First-principles data

r2SCAN+rVV10 with HSE06 band edges gives Te on Se's site in Cd4Te3Se (R3m) (in the growth that favours it most) (remark: Its formation energy is below zero at every Fermi level, so either the crystal takes up this defect in bulk, or a competing phase that would limit it isn't listed) a defect formation energy at the valence band maximum (q = 0) of -0.11 eV.
r2SCAN+U and HSE06 gives Sr4CoMn2O9 (P1, triclinic) a low-frequency dielectric constant of 17.7.
r²SCAN predicts that YTa4C4 (I4/m, tetragonal) has a C11 of 438 GPa, a C12 of 104 GPa, a C13 of 118 GPa, a C33 of 589 GPa, a C44 of 142 GPa and a C66 of 154 GPa.
r²SCAN predicts that Ga incorporated on the Al sublattice (Ga(Al)) in Cr3Si-type triniobium aluminide (25% Ga doping) (remark: doubtful: the cells may differ in a second way, such as a distortion that only some of them made, so their differences needn't come from the stated change) has a mean dopant-site bond length (CN = 12) of 2.902 Å.
HSE06 predicts that Ba2HfSeS3 (Immm) has a calculated direct gap E_g^dir of 1.63 eV, a calculated SOC-corrected band gap of 1.48 eV and a calculated lowest direct energy gap with spin–orbit effects of 1.55 eV.
LDA predicts that LiSnAs (R-3m) (-1% biaxial strain in the (10-10) plane) has a strain-induced change in total energy of 1.307 meV per atom and a ⟨σ_∥⟩ (tension positive) of -0.884 GPa.
r2SCAN+rVV10 predicts that amorphous SiO2-doped ZnO (21 mol% SiO2) (remark: a learned potential made the glass) has an optical dielectric constant of 3.45 and a static dielectric constant κ of 10.7.
r²SCAN gives Tb2O2(CO3) (Cmcm, orthorhombic) (remark: 4f levels left out) a ΔE_hull of 0.0 meV per atom and a mass density of 6.95 g/cc.
r²SCAN gives antimony-121 Mössbauer spectra of CaLa2Rh4Sb3 (P-4m2, tetragonal) an average Mössbauer isomer shift (IS) referenced to InSb of 2.18 mm/s.
r²SCAN gives V2NiIr9 (P4/mmm, tetragonal) a bulk modulus K of 335 GPa.
r2SCAN+rVV10 gives C38H32As2 (C2) a ΔE_hull of 178 meV per atom, an energy of cohesion of 5.16 eV atom⁻¹ and a mass density of 1.43 g/cc.
HSE06 predicts that Fe2MoO6 (Pbcn) has a calculated bandgap of 2.88 eV.
r²SCAN predicts that CsRbLi2BrCl3 (Cm, monoclinic) has a cell volume per atom of 29.6 Å3/atom.
r²SCAN gives FeAl6Si2 (P-62m, hexagonal) a total magnetic moment per atom of 0.00 μ_B/atom.
r2SCAN+U predicts that K2NpHfO6 (Fm-3m, cubic) has a 3p orbital population per K atom (occupied states) of 6.0, a band center ε_3p − E_VBM of occupied K states of -11.32 eV, a 6d orbital population per Np atom (occupied states) of 1.7, a band center ε_6d − E_VBM of occupied Np states of -2.89 eV, a 5f orbital population per Np atom (occupied states) of 3.5 and a band center ε_5f − E_VBM of occupied Np states of -1.35 eV.
SG4 gives Pt2SSe (P-4m2, tetragonal) (uniaxially strained by -3% along [110], zero transverse strain) a lowest optical-branch frequency at the BZ center (negative for an imaginary mode) of 95.96 cm-1.
r2SCAN+rVV10 gives LuBr2Cl (C2, monoclinic) a hole effective mass m_h* at 20° from the (001) normal of 0.73 m_e, a hole effective mass at 20 degrees from the crystallographic a direction of 3.4 m_e and a hole mass along the b-axis of 6.6 m_e.
r2SCAN+rVV10 gives Tb2CdTe4 (Fd-3m, cubic) a bulk modulus K of 47 GPa.
r²SCAN gives Y4Rh4Ge3 (C2/c, monoclinic) an average Bader charge of Y of 1.67 e, an average Bader charge of Rh of -1.24 e and an average Bader charge of Ge of -0.57 e.
r2SCAN+U gives CuFe5(PO4)6 (R3) a magnetic moment at the Cu site of -1.07 μ_B.
r²SCAN gives Sr2Pt2ZnAl (Ibam, orthorhombic) a spectral position of the reflectivity minimum of 420 nm and a reflectance at the dip of 41 %.
r2SCAN+rVV10 gives KCl(100) (Fm-3m) on a LiH(100) (Fm-3m) substrate, lattice match 2 a work of separation of 0.229 J/m^2, a shortest nearest-neighbor distance across the interface of 2.82 Å and an interface dipole Δ of -0.712 eV.
r2SCAN+rVV10 gives a-Sb54Te33Ge13 (remark: a learned potential made the glass) a harmonic specific heat at 500 K of 0.211 J g⁻¹ K⁻¹ and a harmonic specific heat at 600 K of 0.211 J g⁻¹ K⁻¹.
r²SCAN gives the (100) facet of Ti5NbSb2 (P-4m2, tetragonal) (top layer Ti2Sb, then Ti) a workfunction of 3.82 eV.
r2SCAN+U gives Tm2CuB4O10 (P21/c, monoclinic) a mean Cu spin magnetic moment including the spin polarization it induces of 1 μ_B.
r2SCAN+rVV10 gives C18H10N4O4Zn (P-1, triclinic) a 3d orbital population per Zn atom (occupied states) of 9.9, a band center ε_3d − E_VBM of occupied Zn states of -4.39 eV, a 2p orbital population per C atom (occupied states) of 2.6, a band center ε_2p − E_VBM of occupied C states of -5.20 eV, a 2p orbital population per O atom (occupied states) of 4.8 and a band center ε_2p − E_VBM of occupied O states of -2.85 eV.
r²SCAN predicts that Th2TaNbN6 (P21/c) has an average electron effective mass of 0.37 m_e.
r²SCAN gives ScWMo4 (C2/m, monoclinic) a modulus of elasticity in shear of 99.0 GPa, a Young's modulus of elasticity of 258 GPa, a Poisson ratio (ν) of 0.30, a mass density of 10.4 g/cc, a bulk modulus −V(∂P/∂V) of 216 GPa and an A_U of 0.19.
r2SCAN+U gives olivine FePO4 (Pnma) a cell volume per atom of 11.1 Å3/atom. As measured, it has a volume of 11.32 Å³/atom (diffraction).
r²SCAN predicts that ScHf3Rh4 (Pmmm) has an interband ε_2 at 3 eV of 8.4 and an interband ε_2 at 5 eV of 13.
r2SCAN+rVV10 gives ammonia (P213, cubic) an average self-force constant of N of 767 N/m and an average self-force constant of H of 267 N/m.
r2SCAN+rVV10 gives HfSe (I41md, tetragonal) a mass density of 11.16 g/cc, an energy of cohesion of 6.04 eV atom⁻¹ and a DOS(E_F) of 0.012 per eV per atom.